Calculated properties

Task: estimate the r2SCAN meta-GGA result for W2Hf3C5 in R-3m.
Answer: E_form -0.63 eV/atom

Q: What does r2SCAN meta-GGA give for orthorhombic AuSnIrS3 in Cmcm, orthorhombic?
A: The E_form is -0.37 eV/atom.

Task: estimate the AM05 result for WC-type RuB.
Answer: E_form -0.37 eV/atom

Task: estimate the PET-OMat-S (machine-learned potential) result for ZrVCu in Imma.
Answer: E_form -0.01 eV/atom

Task: estimate the WC result for CaAu4Sn in F-43m (remark: doubtful: it includes the strain energy of another functional's geometry).
Answer: E_form -0.43 eV/atom

Q: What does r²SCAN+rVV10 give for hexagonal SrHgSn in P6_3mc, hexagonal?
A: The E_form is -0.67 eV/atom.

Task: estimate the MS-PBEl result for cubic BaGa2 in Fd-3m, cubic.
Answer: E_form -0.40 eV/atom

Q: What does r2SCAN meta-GGA give for tetragonal Nb3Sn in P4_2/n, tetragonal?
A: The E_form is 0.00 eV/atom.
Measurements on NbSn0.3333 (alloy, Pm-3n) find a formation enthalpy of -21.59 kJ/mol, or -0.1678 eV/atom (298 K, Knudsen effusion mass spectrometry at high temperature).